Computed values

[CHGNet 0.3.0 (machine-learned potential)] wurtzite BeO: volume = 7.0 Å³/atom; vs experiment: volume = 6.90 Å³/atom (diffraction)
[r²SCAN+rVV10] C10H7BrClNO (space group P-1): hole mass (at 4° from a) = 7.2 m_e, hole mass (at 15° from [111]) = 22 m_e, hole mass (at 16° from [01−1]) = 48 m_e
[HSE06 with spin–orbit coupling] BaMg2Sb2 (space group P-3m1), hole carriers: Seebeck coefficient at 300 K (doping 1e+18 per cm³) = 415 μV/K, Seebeck coefficient at 300 K (doping 1e+19 per cm³) = 232 μV/K, Seebeck coefficient at 300 K (doping 1e+20 per cm³) = 88 μV/K, Seebeck coefficient at 300 K (doping 1e+21 per cm³) = 28 μV/K
[PBEsol+D3(BJ)] S3Sr (space group Aea2), same cell size and shape as BaS3: lowest optical phonon at the zone centre (negative if imaginary) = 49.34 cm⁻¹
[r²SCAN+rVV10] amorphous silicon-boron-carbon (19 at.% Si, 28 at.% B and 53 at.% C, density 2.455 g/cm³) (remark: a learned potential made the glass): harmonic heat capacity (100 K) = 0.161 J/(g K), harmonic heat capacity (150 K) = 0.343 J/(g K), harmonic heat capacity (200 K) = 0.532 J/(g K), harmonic heat capacity (250 K) = 0.705 J/(g K), harmonic heat capacity (300 K) = 0.856 J/(g K), harmonic heat capacity (400 K) = 1.09 J/(g K)
[DFT (r2SCAN)] Ba2CdH6O16P4 (space group P2_1/c), (001) facet, top layer O, then O, Ba (out of BaO) and O, from the bulk band edges: surface ionization energy = 6.68 eV
[DFT (r2SCAN)] AgNa2PS4 (space group P2_1): volume = 22.9 Å³/atom
[DFT (PBEsol)] WRu2Cu (space group Fm-3m): formation energy = 0.10 eV/atom
[DFT (PBEsol)] BiBrSr4Te2 (space group I4/mmm): calculated smallest direct gap = 0.876 eV
[DFT (r2SCAN)] GeSc3Te2 (space group Fddd), (001) facet, 12.0 Å slab: mean distance to the nearest neighbour = 2.767 Å, distance between the film's outermost nuclei = 10.43 Å, shortest distance between two atoms = 2.686 Å
[DFT (r2SCAN)] Ti8Pt3Ag (space group P4/mmm): states at Fermi level with spin-orbit coupling = 0.53 per eV per atom
[hybrid DFT (HSE06)] CdCu2O4 (space group I4_1/amd): calculated band gap = 2.41 eV
[DFT (r2SCAN)] LaBiO2Se (space group P21/m): bulk modulus = 78 GPa
[HSE06 with spin–orbit coupling] Cu2MgS2Se2Si (space group C2), electrons in the conduction band: Seebeck coefficient at 900 K (doping 1e+18 per cm³) = -460 μV/K, Seebeck coefficient at 900 K (doping 1e+19 per cm³) = -269 μV/K, Seebeck coefficient at 900 K (doping 1e+20 per cm³) = -136 μV/K
[DFT (r2SCAN)] BiINiO6 (space group P-31c): largest spin moment within a sphere = 1.64 μB
[an independent-particle absorption spectrum (r²SCAN, shifted to HSE06's gap)] LaSb3Se2Te7 (space group C222_1): long-wave birefringence by independent particles = 0.393, spread of the onset of absorption between polarisations = 0.03 eV, long-wave refractive index by independent particles = 4.10, electronic permittivity by independent particles = 16.79, limiting solar efficiency of a film 50 nm thick = 27.1 %, calculated height of the onset of absorption above the band gap = 0.12 eV
[r²SCAN+rVV10] Cs4La3S8Y (space group R-3m): energy above hull = 10 meV/atom, cohesive energy = 4.98 eV/atom, density = 4.28 g/cm³
[hybrid DFT (HSE06)] KAg2AsO4 (space group I-42m): calculated least direct gap = 2.77 eV, calculated band gap with spin-orbit coupling = 1.78 eV
[DFT (r2SCAN)] AuBa2PtZn6 (space group Fm-3m): unscreened plasma energy of free electrons = 3.32 eV, lowest plasmon = 10.58 eV, sunlight absorbed by an opaque piece = 53 %, daylight through a 10 nm film = 21 %, mean interband ε2 from 800 to 2500 nm = 9.8
[r²SCAN+U] Cr2NbO6 (space group Pbcn): density = 5.30 g/cm³, energy above competing phases = 16 meV/atom, states at Fermi level = 0.26 per eV per atom
[r²SCAN+rVV10] C5H5ON3 (space group P-1): hole mass (at 3° from b) = 0.99 m_e, hole mass (at 14° from [10−1]) = 4.6 m_e
[r²SCAN+rVV10] Te3Zr2 (space group R-3): bulk modulus = 58 GPa
[AM05] MoN3WZr (space group Imm2), same cell size and shape as ZrMoCrN3: density of states within about 0.2 eV of the Fermi level = 0.475 states/eV per atom
[hybrid DFT (HSE06)] Mg5O6V (space group C2/m): hole mass (harmonic mean over directions) = 5.158 m_e, largest spin moment on one atom = 2.391 μB